Computed values

HSE06 hybrid DFT gives a (111)-oriented FeAl3 surface (No. 136) (top layer 2 Al, then Fe, from the bulk band edges) a surface ionization energy of 4.47 eV.

r2SCAN meta-GGA predicts that a (111)-oriented CdO surface (No. 223) (d_slab = 5.4 Å) has a surface ionization energy of 5.94 eV.

r2SCAN meta-GGA predicts that a (110)-oriented Ba2AgInO4 surface (No. 123) has a surface ionization energy of 5.10 eV.

HSE06 hybrid DFT predicts that a (01-11)-oriented glaserite-type Cs3NaMo2O8 surface (top layer half a layer of Cs, then O, from the bulk band edges) has a surface ionization energy of 6.12 eV.

HSE06 hybrid DFT gives a (0001)-oriented Ba3CdTa2O9 surface (No. 164) (top layer half a layer of Cd, then Ba, from the bulk band edges) a surface ionization energy of 4.74 eV.

r2SCAN+U predicts that the (011) face of Ag2VO(P2O7) (No. 14) (top layer Ag (out of Ag2O), then half a layer of O, half a layer of O, AgO (out of Ag2O) and O, from the bulk band edges) has a surface ionization energy of 6.06 eV.

r2SCAN+U predicts that the (110) surface of NiTa2O6 (P42/mnm) has a surface ionization energy of 7.43 eV.

r2SCAN meta-GGA predicts that the (100) face of dmitryivanovite (CaAl2O4) has a surface ionization energy of 5.03 eV.

r2SCAN meta-GGA predicts that a (110)-oriented Ba2CaMoO6 surface (No. 225) has a surface ionization energy of 5.11 eV.

r2SCAN meta-GGA predicts that a (001)-oriented MgGe2O5 surface (No. 2) (top layer half a layer of GeO2, then O, from the bulk band edges) has a surface ionization energy of 7.56 eV.

r2SCAN+rVV10 gives the (100) surface of MgHgSn2P4 (I-4) a surface ionization energy of 5.29 eV.

r2SCAN+U gives a (11-1)-oriented fergusonite CeNbO4 surface (top layer O, then Ce, from the bulk band edges) a surface ionization energy of 2.78 eV.

r2SCAN+rVV10 predicts that a (100)-oriented Ag2HgSnTe2Se2 surface (No. 5) has a surface ionization energy of 5.12 eV.

r2SCAN meta-GGA gives a (111)-oriented Bi3RuO7 surface (No. 20) (top layer O (out of Bi2O), then O, from the bulk band edges) a surface ionization energy of 5.37 eV.

r2SCAN+D3(BJ) gives a sheet of W2S3Te (No. 10) (thickness of 2 layers) a surface ionization energy of 5.82 eV.

HSE06 hybrid DFT predicts that a (11-1)-oriented Sr3NiScO6 surface (No. 15) (top layer 2 Sr, then O, from the bulk band edges) has a surface ionization energy of 3.75 eV.

HSE06 hybrid DFT predicts that a (111)-oriented half-Heusler HfPdSn surface (top layer Hf, then Pd, from the bulk band edges) has a surface ionization energy of 3.82 eV.

HSE06 hybrid DFT predicts that a (111)-oriented rock salt PbS surface (top layer half a layer of Pb, then S, from the bulk band edges) has a surface ionization energy of 3.94 eV. Experiment gives PbS (Fm-3m) a surface ionisation energy of 5 eV (photoemission threshold).

HSE06 hybrid DFT gives a (100)-oriented MgZn2S3 surface (No. 44) (top layer MgZn2S3, then MgZn2S3, from the bulk band edges) a surface ionization energy of 6.88 eV.

r2SCAN+rVV10 gives a (110)-oriented zinc blende GaAs surface a surface ionization energy of 5.16 eV. Experimentally, it has a surface ionisation energy of 5.4 eV (single crystal, (110) face, cleaved surface, photoelectric yield spectra).

HSE06 hybrid DFT predicts that a (10-1)-oriented C8H8Br2CoN2S2 surface (No. 15) (top layer Br, then 2 H, from the bulk band edges) has a surface ionization energy of 6.93 eV.

HSE06 hybrid DFT predicts that a (210)-oriented Ba2ZrTiO6 surface (No. 225) (top layer half a layer of Ba2O2, then ZrTiO4, from the bulk band edges) has a surface ionization energy of 5.88 eV.

r2SCAN meta-GGA gives a (130)-oriented BiCuSF2 surface (No. 63) (top layer S, then Bi, from the bulk band edges) a surface ionization energy of 5.52 eV.

r2SCAN+rVV10 gives the (010) surface of Cd3(AsO4)2 (P21/c) a surface ionization energy of 7.57 eV.

HSE06 hybrid DFT gives a (010)-oriented SbN2F5 surface (No. 71) (top layer 2 F, then N, from the bulk band edges) a surface ionization energy of 12.02 eV.

HSE06 hybrid DFT gives a (010)-oriented Ba2LaTaO6 surface (No. 14) (top layer O, then O and Ba2LaTaO2, from the bulk band edges) a surface ionization energy of 6.42 eV.

HSE06 hybrid DFT predicts that a (100)-oriented AgVP2S6 surface (No. 13) (top layer S, then 2 S, from the bulk band edges) has a surface ionization energy of 6.56 eV.

HSE06+D3(BJ) gives a sheet of InGa2Te3 (Cm) (1 layer) a surface ionization energy of 5.45 eV.

r2SCAN meta-GGA predicts that the (10-1) surface of CuMg5O6 (C2/m) (ending in O over CuMg5O4, from the bulk band edges) has a surface ionization energy of 4.42 eV.

HSE06 hybrid DFT gives the (001) surface of PbFe2(AsO4)2(OH)2 (C2/m) (ending in half a plane of PbO2 over As, from the bulk band edges) a surface ionization energy of 7.61 eV.

r2SCAN+rVV10 gives a (0001)-oriented GaS surface (No. 166) (top layer S, then Ga, from the bulk band edges) a surface ionization energy of 5.75 eV. In experiments on GaS (P63/mmc), the surface ionisation energy is 6.5 eV (ultraviolet photoemission in ultrahigh vacuum).

HSE06 hybrid DFT gives a (001)-oriented alpha-PbO2-type ZnF2 surface (top layer F, then Zn, from the bulk band edges) a surface ionization energy of 10.21 eV.